DFT results

r²SCAN gives Al₃MgPt (Pnma) a nearest-neighbour Pt–Al distance of 2.48 Å and a nearest-neighbour Mg–Pt distance of 2.80 Å.

r²SCAN gives As₂GeSc₆Te₃ (C2/m) an unscreened free-electron (Drude) plasma energy of 3.43 eV, a smallest eigenvalue of the unscreened plasma frequency tensor of 2.64 eV, a lowest plasmon frequency of 16.79 eV, a solar absorptance αs (opaque) of 61 %, a daylight transmittance of a 10 nm film of 40 % and a width of the energy range where the principal components of Re ε differ in sign of 0.15 eV.

PBEsol+DMFT predicts that FeLa₃MnO₁₄Sb₃ (R3̄m) has a maximum long-time d-shell magnetic moment in the paramagnetic phase of 4.835 Bohr magnetons and an instantaneous d-shell moment (maximum over sites) of 4.851 Bohr magnetons.

r²SCAN predicts that Al₃B₆Fe₈Ni₁₂ (Fm3̄m) has a magnetic moment per atom of 0.73 Bohr magnetons per atom.

r²SCAN predicts that calcium scandate (Cmcm) has a nearest-neighbour Sc–O distance of 2.03 Å and a nearest-neighbour Ca–O distance of 2.28 Å.

vdW-DF2 gives Ag₅F₈In (I4̄) (remark: doubtful: the gap is so narrow that the bands may be inverted) a CBM effective mass of 0.41 m_0.

r²SCAN gives GdO₁₂Tc₃ (R3c) a distance to the convex hull of 0.0 meV per atom, a cohesive energy (E_coh) of 5.40 eV/atom and a crystal density of 3.09 g cm⁻³.

r²SCAN predicts that Ga₄Rh₅Zr (P4/mmm) has a heat of formation of -0.76 eV/atom.

N12 gives CoRuSi₃V (R3m) ((0001) biaxial strain, ε = -1%) an average volume per atom of 13.6 Å^3/atom.

GGA-PBEsol predicts that CrFe₃Nb₂ (R3̄m) has a lattice parameter a of 4.817 Å, a c-axis lattice parameter of 11.23 Å, a crystal density of 8.942 g cm⁻³, a mean NN distance of 2.460 Å and an average bond length from Fe to its 12 closest atoms of 2.575 Å.

r2SCAN+rVV10 gives TlSmS2 (R-3m) (at 300 K) a lattice thermal conductivity of 2.0 W/m·K, a phonon thermal conductivity of the isotopically pure crystal of 2.0 W/m·K, a κph with boundary scattering for 100 nm grains of 1.6 W/m·K, a lattice thermal diffusivity αL of 1.4 mm²/s, a CV/V of 1.47 MJ/(m³ K) and a heat-capacity-weighted relative anharmonic linewidth (% of phonon frequency) of 3.8.

HSE gives BiCrO₆Sn (P4₂nm) a calculated Eg^dir of 1.88 eV and a calculated electronic band gap Eg with SOC included of 1.91 eV.

r2SCAN+rVV10 with HSE06 band edges predicts that a Cr atom occupying a Ge lattice site (Cr_Ge) in alpha-germanium telluride (optimal growth conditions for forming the defect) has a defect formation energy at mid-gap of 1.06 eV.

HSE gives N on O's site next to S on O's site in wurtzite ZnO (P63mc) (remark: N_O–S_O can rearrange into a lower defect) an ε(2+/3+) − Ev of 0.42 eV, an Ec − ε(2+/3+) of 2.11 eV, an ε(+/2+) − Ev of 0.58 eV, an Ec − ε(+/2+) of 1.95 eV, an ε(0/+) − Ev of 0.95 eV and an Ec − ε(0/+) of 1.58 eV.

r²SCAN gives Hf₂PSe₂ (R3̄m) a heat of formation of -1.49 eV/atom.

r2SCAN+U gives iron phosphate-II an average Bader charge of Fe of 2.04 e, an average Bader charge of P of 3.89 e and an average Bader charge of O of -1.48 e.

r2SCAN+rVV10 gives P63/mmc MnSb(10-10) on I4mm Pb2ZrTiO6(100) [perovskite (110)] (remark: this method failed a lab check: work of separation) a work of interfacial separation of 0.71 J m-2.

r²SCAN gives Ag2Nb3TeS6 (Amm2) a crystal density of 5.70 g cm⁻³.

r²SCAN predicts that Ca₂O₆RuSb (P2₁/c) has a mean force-constant self-term for Ca of 132 N/m, a mean force-constant self-term for Ru of 401 N/m, a mean force-constant self-term for Sb of 533 N/m and a mean force-constant self-term for O of 190 N/m.

r²SCAN gives the W-vacancy pair (W_Hf–V_Hf) in monoclinic hafnium oxide (P2₁/c) (remark: W_Hf–v_Hf can rearrange into a lower defect) an ε(3-/2-) − Ev of 3.31 eV.

r²SCAN gives MgAgAs-type AuScSn (at 600 kelvin) a cubic anharmonic force as a percentage of the harmonic force at classical thermal displacements of 23, a 4ph percentage of the scattering rate of heat-carrying modes of 9 and a percentage of lattice thermal conductivity from wave-like tunnelling of 1.

r²SCAN predicts that AuBiPb (F4̄3m) (remark: doubtful: the k-mesh, or the interpolation on it, may be too coarse) has a mean carrier speed at the Fermi energy of 8.009 10⁵ m/s.

r²SCAN gives AuCa₃Ga₃Sn₂ (P6̄2m) a D(EF) of 0.19 per eV per atom.

GGA-PBEsol gives PtTiZn₂ (Fm3̄m) a crystal density of 11.03 g cm⁻³, an energy above the lowest-energy combination of other phases of 61 meV per atom and a density of states at the Fermi energy of 0.61 per eV per atom.

r2SCAN+rVV10 gives Cl₆KNaNp (P3̄1c) an average volume per atom of 30.5 Å^3/atom.

r²SCAN predicts that Mn3Pt (I4/mmm) has a G of 71.5 GPa, a Young's modulus of elasticity of 180 GPa, a Poisson's coefficient ν of 0.26, a crystal density of 10.2 g cm⁻³, a bulk modulus B of 124 GPa and an A^U of 1.1. Measurements on Mn3Pt (Pm-3m) find a bulk modulus of 111 GPa.

r2SCAN+rVV10 predicts that Re(0001) on Mo2C(101) (ζ-Fe2N structure) has a work of separation (WoS) of 4.52 J m-2, a work of adhesion (limited to the metal's work of cohesion) of 4.52 J m-2, a Young contact angle θY of 65.8 deg and an interface spacing of 1.94 Å.

r2SCAN+rVV10 shifted to the HSE06 gap predicts that Cl₄F₂Tl₂U (C2/m) has a static refractive index n(0) of 1.84, an ion-clamped dielectric constant of 3.39, a real part of the complex refractive index at 589 nm of 1.87, a Δn (long-wavelength limit) of 0.083, an optical birefringence at 589 nm of 0.092 and an Abbe value of 40.

DFT-LDA gives Ta2NiS5 (Cmcm) a lattice parameter a of 3.331 Å, a length of lattice vector b of 11.948 Å and a c-axis lattice parameter of 14.863 Å. As measured, it has a = 3.415, b = 12.146, c = 15.097 Å (orthorhombic, earlier experimental structure determination, on the paper's own axes).

DFT-LDA predicts that Ca₄OTe₃ (Pm3̄m) has a polycrystalline shear wave velocity of 2.679 km s⁻¹ and a Debye temperature from elastic constants of 295.5 K.

r2SCAN and HSE06 predicts that BaCrTeO6 (C2) (remark: signs depend on the cell's orientation) has an e34 coefficient of 0.06 C m⁻² and an e36 coefficient of 0.08 C m⁻².

HSE predicts that CaCl₆FeNa₂ (P1) has a calculated bandgap of 3.98 eV.